Simulation summary

At the PET-OMAD-S (machine-learned potential) level, C54 TiSi2 (Fddd) shows a lowest optical-branch frequency at the BZ center (negative for an imaginary mode) of 162.4 1/cm, a directionally averaged linear coefficient of thermal expansion (CTE) at room temperature of 10.41 10⁻⁶/K, a macroscopic Grüneisen parameter at room temperature of 1.631, a heat capacity at constant pressure (300 K) of 65.70 J/(mol K) and a 298.15 K entropy of 63.60 J/(mol K). Measurements on it find a linear thermal expansion coefficient of 10.5 10⁻⁶/K (mean coefficient), a heat capacity of 65.49 J/(mol K) (298 K) and a standard entropy of 61.1 J/(mol K) (298.15 K).

According to PBEsol, VFe2In (Fm-3m) has a lowest optical-branch frequency at the BZ center (negative for an imaginary mode) of 174.7 1/cm, a directionally averaged linear coefficient of thermal expansion (CTE) at room temperature of 9.684 10⁻⁶/K, a macroscopic Grüneisen parameter at room temperature of 2.079, a heat capacity at constant pressure (300 K) of 94.28 J/(mol K) and a 298.15 K entropy of 113.12 J/(mol K).

According to PET-OMAD, anharmonic (SCPH), at 300 K (on a structure that the potential relaxed and DFT didn't), PbICl (Pnma) (temperature: 300) has a SCPH atomic volume at room temperature using a machine learning interatomic potential of 30.13 Å^3/atom and a vibrational entropy at 300 K by SCPH in a learned potential of 153.0 J/(mol K).

At the r2SCAN+rVV10, harmonic level, LiHg2InTe4 (I-42m) shows a first phonon band gap edge ratio from r2SCAN (upper/lower, 1 when there is no gap) of 1.11, a DFT-r2SCAN zero point energy of 22.2 meV atom⁻¹ and a S_vib(298 K, r2SCAN) of 377.6 J/(mol K).

According to a learned potential, harmonic, at constant volume, on a structure that the potential relaxed and DFT didn't, Ba2ZnTeO6 (Fm-3m) has a constant-volume heat capacity CV at 298 K (MLIP, harmonic approximation) of 201 J/(mol K).

According to PBEsol, CaHg2 (P6/mmm) has a 298.15 K entropy of 152.82 J/(mol K).

According to PBEsol, Hf3ZrC4 (Pm-3m) has a directionally averaged linear coefficient of thermal expansion (CTE) at room temperature of 5.372 10⁻⁶/K, a macroscopic Grüneisen parameter at room temperature of 1.597, a heat capacity at constant pressure (300 K) of 151.52 J/(mol K) and a 298.15 K entropy of 149.20 J/(mol K).

According to PBEsol, quasi-harmonic to first order, at constant pressure, Cs6HgBiF2 (Fm-3m) has a PBEsol specific heat at constant pressure at room temperature of 266 J/(mol K).

According to PBEsol, Ta2ZrC3 (I4/mmm) has a lowest optical-branch frequency at the BZ center (negative for an imaginary mode) of 137.9 1/cm, a directionally averaged linear coefficient of thermal expansion (CTE) at room temperature of 5.879 10⁻⁶/K, a macroscopic Grüneisen parameter at room temperature of 2.001, a heat capacity at constant pressure (300 K) of 113.16 J/(mol K) and a 298.15 K entropy of 120.42 J/(mol K).

At the PET-OMAD-S (machine-learned potential) level, TiPtSi (F-43m) shows a lowest optical-branch frequency at the BZ center (negative for an imaginary mode) of 254.2 1/cm, a directionally averaged linear coefficient of thermal expansion (CTE) at room temperature of 6.421 10⁻⁶/K, a macroscopic Grüneisen parameter at room temperature of 1.519, a heat capacity at constant pressure (300 K) of 67.17 J/(mol K) and a 298.15 K entropy of 80.10 J/(mol K).

At the PBEsol level, AlB2-type ZrB2 (P6/mmm) shows a 298.15 K entropy of 35.16 J/(mol K). Experimentally, it has a standard entropy of 35.9 J/(mol K) (298 K).

According to a learned potential, harmonic, at constant volume, on a structure that the potential relaxed and DFT didn't, Na3PO2S2 (Cm) has a constant-volume heat capacity CV at 298 K (MLIP, harmonic approximation) of 161.6 J/(mol K).

At the PET-OMAD-S (machine-learned potential) level, In2AlAs3 (Imm2) shows a lowest optical-branch frequency at the BZ center (negative for an imaginary mode) of 49.65 1/cm, a directionally averaged linear coefficient of thermal expansion (CTE) at room temperature of 4.861 10⁻⁶/K, a macroscopic Grüneisen parameter at room temperature of 0.570, a heat capacity at constant pressure (300 K) of 140.16 J/(mol K) and a 298.15 K entropy of 215.76 J/(mol K).

According to r2SCAN+rVV10, harmonic, TlRhSn2S6 (C2/m) has a first phonon band gap edge ratio from r2SCAN (upper/lower, 1 when there is no gap) of 1.03, a DFT-r2SCAN zero point energy of 38.8 meV atom⁻¹ and a S_vib(298 K, r2SCAN) of 311 J/(mol K).

According to PBEsol, BaGaSnH (P3m1) has a lowest optical-branch frequency at the BZ center (negative for an imaginary mode) of 95.57 1/cm, a directionally averaged linear coefficient of thermal expansion (CTE) at room temperature of 14.32 10⁻⁶/K, an α⊥c(300 K) of 11.12 10⁻⁶/K, a linear thermal expansion coefficient parallel to the c axis at room temperature of 20.72 10⁻⁶/K, a macroscopic Grüneisen parameter at room temperature of 1.181 and a heat capacity at constant pressure (300 K) of 80.84 J/(mol K).

According to PBEsol, harmonic, at constant volume, chalcopyrite LiInTe2 (I-42d) has a constant-volume heat capacity at 298 K (PBEsol, harmonic approximation) of 93.6 J/(mol K).

According to PBEsol, quasi-harmonic to first order, at constant pressure, with the electrons' part, if any, BaSn2 (P-3m1) has a PBEsol specific heat at constant pressure at room temperature of 75.0 J/(mol K).

At the PBEsol level, CuAl3 (I4/mmm) shows a 298.15 K entropy of 123.60 J/(mol K).

At the PET-OMat, quasi-harmonic to first order, at constant pressure (on a structure that the potential relaxed and DFT didn't) level, YZrSb (I4/mmm) shows a Cp at room temperature (MLIP) of 73.2 J/(mol K).

According to PET-OMAD-S (machine-learned potential), HfZr2C3 (I4/mmm) has a lowest optical-branch frequency at the BZ center (negative for an imaginary mode) of 133.7 1/cm, a directionally averaged linear coefficient of thermal expansion (CTE) at room temperature of 4.495 10⁻⁶/K, a macroscopic Grüneisen parameter at room temperature of 1.212, a heat capacity at constant pressure (300 K) of 115.38 J/(mol K) and a 298.15 K entropy of 114.24 J/(mol K).

At the harmonic phonons (r2SCAN+U, with PBEsol+U's Born charges) level, Li7Cr2O6F3 (P-1) shows a centroid of the r2SCAN+U phonon DOS of 379 1/cm, a phonon ω_max (r2SCAN+U) of 742 1/cm, a r2SCAN+U ZPE of 70.4 meV atom⁻¹ and a phonon heat capacity at 298 K in the harmonic approximation (r2SCAN+U) of 338 J/(mol K).

At the PET-OMAD-S (machine-learned potential) level, rock-salt LiBr (Fm-3m) shows a directionally averaged linear coefficient of thermal expansion (CTE) at room temperature of 38.50 10⁻⁶/K, a macroscopic Grüneisen parameter at room temperature of 1.739, a heat capacity at constant pressure (300 K) of 49.96 J/(mol K) and a 298.15 K entropy of 72.48 J/(mol K). As measured, it has a linear thermal expansion coefficient of 50 10⁻⁶/K (NaCl type), a Grüneisen parameter of 1.94 (NaCl structure, from thermal data), a heat capacity of 49 J/(mol K) (rock salt, 295 K) and a standard entropy of 74.3 J/(mol K) (298 K).

According to PBEsol+DMFT at 600 K with a fixed double counting, paramagnetic, 1T-CoTe2 (double counting: fixed, kelvin: 600) has a gap in the paramagnetic DMFT spectral function of 0.0 eV, a DMFT quasiparticle mass enhancement m*/mb of 1.2, a linear specific-heat coefficient γ (DMFT, per f.u.) of 3.8 mJ/(mol K²), a DMFT long-time local moment along one axis in the paramagnetic state, maximum over sites of 0.1 Bohr magnetons and a max. local √⟨m_z²⟩ (DMFT) of 1.32 Bohr magnetons. In experiments on CoTe2 (Pnnm), the band gap is 0 eV (a metal, no gap) and the Sommerfeld coefficient is 12.45 mJ/(mol K²) (below 7 K, from the heat capacity, on a single crystal).

According to PBEsol, quasi-harmonic to first order, at constant pressure, with the electrons' part, if any, MgNiGa (Imma) has a PBEsol specific heat at constant pressure at room temperature of 72.3 J/(mol K).